Computed values

DFT (LDA) gives wurtzite-derived Zn2PN3 a mean electronic dielectric constant ε_∞ of 5.351 and a directionally averaged long-wavelength refractive index of 2.313.
r2SCAN+rVV10 gives CsNdCdTe3 (space group Cmcm) (at 300 K) a cutoff frequency for 50% of the phonon heat transport in 100 nm grains of 33 cm⁻¹ and a cutoff frequency for 90% of the phonon heat transport in 100 nm grains of 89 cm⁻¹.
DFT-r2SCAN predicts that MgIn3Ru4O16 (space group P2, no. 3) has a bulk elastic modulus of 176 GPa.
r2SCAN+rVV10 predicts that PdCoO2(0001) on Si(100), fit 3 (remark: this method failed a lab check: work of separation) has an interfacial work of separation of 4.35 J/m2.
DFT-r2SCAN predicts that In3Ga3As2P4 (space group Pmm2, no. 25) has an E_f of -0.4 eV atom⁻¹.
r2SCAN+rVV10 predicts that Tl3La2ScSe6 (space group C2/m, no. 12) has a principal EFG component V_zz at the La site of 4.51 ×10²¹ V/m², an EFG asymmetry (La) of 0.27, a magnitude of C_Q(La) of 22.5 MHz, a maximum lanthanum nuclear quadrupole resonance (NQR) frequency of 4.78 MHz, a principal EFG component V_zz at the Sc site of 0.74 ×10²¹ V/m² and an EFG asymmetry (Sc) of 0.24.
DFT-PBEsol gives Ta2Co (space group I4/mcm, no. 140) an optical reflectivity at a wavelength of 589 nm of 61.08 % and a refractive index at a wavelength of 193 nm of 1.606.
DFT-r2SCAN gives V4WMn (space group P2/m, no. 10) an average volume per atom of 14 Å3/atom.
DFT-r2SCAN predicts that Hf2ZrPd4As4 (space group Pm, no. 6) has an E_f of -0.9 eV atom⁻¹.
DFT-r2SCAN gives rock-salt HfN (space group Fm-3m) a C11 of 610 GPa, a C12 of 120 GPa and a C44 of 125 GPa. When HfN (Fm-3m) is measured, the C11 is 679 GPa (rock salt), the C12 is 119 GPa (295 K, neutron scattering) and the C44 is 150 GPa (295 K, neutron scattering).
DFT-r2SCAN predicts that Ba3AgSbO6 (space group R-3c, no. 167) has an average volume per atom of 17 Å3/atom.
r2SCAN+rVV10 predicts that Tl4Sc3NpSe8 (space group R-3m, no. 166) has a principal EFG component V_zz at the Sc site of -0.59 ×10²¹ V/m², an EFG asymmetry (Sc) of 0.81, a magnitude of C_Q(Sc) of 3.12 MHz and a maximum scandium nuclear quadrupole resonance (NQR) frequency of 0.622 MHz.
DFT-r2SCAN gives LaAu2Sn2 (space group P2_1/m, no. 11) a plasma energy ħω_p of 3.78 eV, an rms band velocity at the Fermi level of 5.91 ×10⁵ m/s, a ρ·λ of 22.2 ×10⁻¹⁶ Ω m², a min. plasma freq. of 3.43 eV, a ħω_p (max) of 3.99 eV and a best-axis ρλ of 19.5 ×10⁻¹⁶ Ω m².
DFT-r2SCAN predicts that CrRhGa2 (space group Fm-3m, no. 225) has a lightness (L*) of 74, a CIELAB a* of 1, a b* (CIELAB color) of 2 and a C* of 2.
DFT-HSE06 predicts that Rb4Al2S5 (space group Pna2_1, no. 33) has a high-frequency dielectric constant ε_∞ of 3.33, a refractive index (RI) of 1.82, an optical birefringence of 0.054, a below-bandgap Fresnel reflectance of 0.085 and an electronic polarizability volume of 32.8 Å³ per formula unit.
HSE06 + SOC predicts that holes in half-Heusler ScNiBi (space group F-43m) has a thermoelectric power at 600 K and a carrier density of 1e+18 cm⁻³ of 5 μV/K, a thermoelectric power at 600 K and a carrier density of 1e+19 cm⁻³ of 78 μV/K, a thermoelectric power at 600 K and a carrier density of 1e+20 cm⁻³ of 153 μV/K and a thermoelectric power at 600 K and a carrier density of 1e+21 cm⁻³ of 46 μV/K.
DFT-r2SCAN gives Mg3Zn4S7 (space group R3m, no. 160) a lowest zone-center optical phonon frequency (negative if imaginary) of 37.01 cm⁻¹, a direction-averaged lattice contribution to the thermal conductivity at 300 K of 15.34 W/mK, a phonon thermal conductivity κ_ph in the plane normal to c at 300 K of 17.41 W/mK and an average lattice thermal conductivity of the isotopically pure crystal at 300 K of 16.03 W/mK.
r2SCAN+rVV10 gives Ba4Pd (space group P2/m, no. 10) (remark: metallic, and in good metals electrons carry most of the heat) a bulk/shear modulus ratio of 1.88, a compressional wave velocity of 2.09 km s⁻¹, a transverse speed of sound of 1.17 km s⁻¹, an average sound velocity of 1.30 km s⁻¹, a characteristic Debye temperature Θ of 103 K and a κ_L,min of 0.18 W/mK.
r2SCAN + SOC gives Ag2CdSiSe3S (space group Cm) (remark: The undoped crystal's own electrons and holes change the coefficient by 10 μV/K or more up to 10¹⁸ per cm³ at 900 K, and the second set's often at heavier doping and lower temperature too. Those values hang on the gap, and on giving electrons and holes the same relaxation time. r2SCAN usually makes a gap too narrow. HSE06 gives these bands a gap of 1.51 eV) an intrinsic electrical conductivity divided by the relaxation time at 600 K of 0.00060 ×10¹⁸ per Ω m s and an intrinsic electrical conductivity divided by the relaxation time at 900 K of 0.023 ×10¹⁸ per Ω m s.
DFT-HSE06 gives Mg3AsN (space group R-3c) a calculated energy band gap of 2.3 eV.
r2SCAN+rVV10 gives Ag7Cd3Ga9Te20 (space group R3) a calculated density of 6.09 g/cm3, an energy relative to the most stable decomposition products of 42 meV per atom and a crystal binding energy relative to isolated atoms of 2.96 eV atom⁻¹.
PET-OMAD, Reuss's bound at 300 K, on a structure that the potential relaxed and DFT didn't predicts that chalcopyrite copper thiogallate has a bulk elastic modulus of 78 GPa. Measurements on it find a bulk modulus of 94 GPa (chalcopyrite).
r2SCAN+rVV10 with HSE06 band edges gives Ac2O3(0001) on SrMg2Bi2(0001) a VBO (Ac2O3 − SrMg2Bi2) of -3.41 eV and a CBO (Ac2O3 − SrMg2Bi2) of 0.90 eV.
HSE06 + SOC gives Al0.3125Ga0.6875N/GaN on Al0.4375Ga0.5625N(10−10) (remark: this method failed a lab check: barrier for holes) a VBO (Al0.3125Ga0.6875N − GaN) of -0.272 eV.
SCAN+rVV10 predicts that InGa2P2Sb (space group Cm, no. 8) has an average volume per atom of 24 Å3/atom.
r2SCAN+U gives Sr2CoInO5 (space group Cmc2_1, no. 36) a hole effective mass along the b axis of 2.6 mₑ, a m_h* along a of 22 mₑ and a m_h* along c of 26 mₑ.
r2SCAN shifted to the HSE06 gap predicts that K2Cr2HAsO10 (space group P3_2, no. 145) has a direct absorption edge (α = 1 μm⁻¹) of 4.41 eV, a calculated onset energy in excess of the band gap E_g of 0.02 eV, a direct absorption edge (α = 10 μm⁻¹) of 4.56 eV, a direct-transition absorption coefficient α(589 nm) of 0.00 per μm and a η_max of an ideal 0.5 μm thick solar cell (direct transitions only) of 0.0 %.
DFT-r2SCAN gives Ti2V2N3 (space group C2/m, no. 12) a bulk elastic modulus of 232 GPa.
r2SCAN+rVV10 gives PdZrTe2 (space group P3m1, no. 156) an electron effective mass in the ab plane of 0.74 mₑ and an electron m* (∥ c) of 7.1 mₑ.
DFT-r2SCAN gives CoNi9Sb2 (space group P4/mmm) a magnetization M of 0.3 Bohr magnetons per atom.
r2SCAN + SOC predicts that FrPtIO6 (space group P312, no. 149) has a magnitude of the valence-band spin splitting of 130 meV and a conduction band spin-splitting energy of 160 meV.
DFT-PBEsol predicts that CaSrSb2As2 (space group Pm) has a bulk elastic modulus of 40 GPa.